Computed values

Q: What does HSE06 give for the silver scandium aluminum oxide Ag$_2$ScAlO$_4$ [P2/c, No. 13] (superlattice period 2 + 2)?
A: The hole mass (harmonic mean over directions) is 1.452 m_e.

Task: estimate the rVV10 result for C$_8$H$_{14}$O$_6$Se$_2$ [P$\bar{1}$, No. 2] (remark: doubtful).
Answer: hole mass (harmonic mean over directions) 4.334 m_e

Task: estimate the GFN1-xTB (tight binding) result for Si$_2$CN$_4$ [Aea2, No. 41] (under biaxial strain of -4.5% in the (010) plane, other dimensions fixed).
Answer: hole mass (harmonic mean over directions) 2.252 m_e, energy relative to the unstrained cell 44.86 meV/atom and mean in-plane stress, positive in tension -10.90 GPa

Q: What does PBEsol give for FeRu3Ga12 [Amm2] (remark: doubtful: the gap is so narrow that the bands may be inverted)?
A: The hole mass (harmonic mean over directions) is 0.375 m_e.

Q: What does optPBE-vdW give for InAlBAs3 [Pmn2_1]?
A: The hole mass (harmonic mean over directions) is 0.082 m_e.

Task: estimate the LDA result for TiCs$_2$ClBr$_5$ [I4mm, No. 107] (remark: doubtful).
Answer: hole mass (harmonic mean over directions) 1.253 m_e

Q: What does PBEsol give for Al$_4$CS$_2$O$_2$ [Cmc2$_1$, No. 36]?
A: The hole mass (harmonic mean over directions) is 0.669 m_e and the highest zone-centre vibration of the computed cell is 829.3 cm⁻¹.

Task: estimate the rVV10 result for K2ThI2Br4 [C2/m] (remark: doubtful).
Answer: hole mass (harmonic mean over directions) 0.794 m_e

Task: estimate the r2SCAN result for the rubidium magnesium antimonide RbMg$_4$Sb$_3$ [P4/mmm, No. 123] (ε_[001] = +0.5%, uniaxial).
Answer: hole mass (harmonic mean over directions) 0.566 m_e, energy relative to the unstrained cell 0.080 meV/atom and uniaxial stress, positive in tension 0.161 GPa

Task: estimate the HSE06 result for the yttrium scandium indium selenide YSc$_2$In$_3$Se$_6$ [C2/m, No. 12].
Answer: hole mass (harmonic mean over directions) 0.212 m_e and energy of mixing from ScInSe2 and YInSe2 in the R-3m structure 5.123 meV/atom

Q: What does r2SCAN give for RbCs$_3$OI$_2$ [Immm, No. 71] (remark: doubtful)?
A: The hole mass (harmonic mean over directions) is 1.101 m_e.

Q: What does PBEsol give for a sheet of GeBiSbS4?
A: The hole mass (harmonic mean over directions) is 0.675 m_e.

Task: estimate the SCC-DFTB+LJ (tight binding) result for C$_{22}$H$_{12}$S$_4$ [P$\bar{1}$, No. 2] (remark: doubtful).
Answer: hole mass (harmonic mean over directions) 4.069 m_e

Q: What does mBJ give for the gold lead chloride AuPbCl$_3$ [Pm, No. 6] (remark: doubtful)?
A: The hole mass (harmonic mean over directions) is 3.637 m_e.

Q: What does r2SCAN give for the scandium aluminum nitride Sc$_4$AlN$_5$ [I4/m, No. 87]?
A: The hole mass (harmonic mean over directions) is 0.388 m_e.

Q: What does rVV10 give for C$_4$Cl$_3$CoO$_4$Pb [R3, No. 146] (lattice fixed to that of C$_4$Cl$_3$CoO$_4$Ge) (remark: doubtful)?
A: The hole mass (harmonic mean over directions) is 4.326 m_e.

Task: estimate the r2SCAN result for the magnesium cadmium mercury sulfide MgCdHg$_4$S$_6$ [Cm, No. 8] (ε_[100] = -0.8%, uniaxial).
Answer: hole mass (harmonic mean over directions) 0.290 m_e, energy relative to the unstrained cell 0.248 meV/atom and uniaxial stress, positive in tension -0.355 GPa

In experiments on unstrained CsPbBr3 (Pnma), the hole mass is 0.24 m_e (single crystal, angle-resolved photoelectron spectroscopy).
Task: estimate the r2SCAN result for beta-caesium lead bromide (ε_[001] = -3%, uniaxial).
Answer: hole mass (harmonic mean over directions) 0.211 m_e, energy relative to the unstrained cell 5.428 meV/atom and uniaxial stress, positive in tension -1.453 GPa

Task: estimate the PBEsol+D3 result for C38H22 [P21/c] (at 1 GPa).
Answer: hole mass (harmonic mean over directions) 2.755 m_e

Q: What does HSE06 give for sodium hydroselenide [P2$_1$/m, No. 11] (remark: doubtful)?
A: The hole mass (harmonic mean over directions) is 0.684 m_e.

Q: What does BEEF-vdW give for Cu$_2$BeBr$_2$Cl$_2$ [Fmm2, No. 42] (remark: doubtful)?
A: The hole mass (harmonic mean over directions) is 2.030 m_e.

Task: estimate the r²SCAN+D3(BJ) result for TeAsBr [P3m1, No. 156].
Answer: hole mass (harmonic mean over directions) 0.689 m_e, shear modulus (Hill average) 17.79 GPa, Young's modulus (Hill average) 44.15 GPa, energy relative to the C2/m structure -21.00 meV/atom and Poisson's ratio (Hill average) 0.241

Q: What does TASK give for the rubidium copper oxide RbCu$_3$O$_2$ [P$\bar{3}$m1, No. 164] (remark: doubtful)?
A: The hole mass (harmonic mean over directions) is 0.970 m_e.

Q: What does GLLB-SC give for Ag2ZnSiS4 [Pc]?
A: The hole mass (harmonic mean over directions) is 0.944 m_e.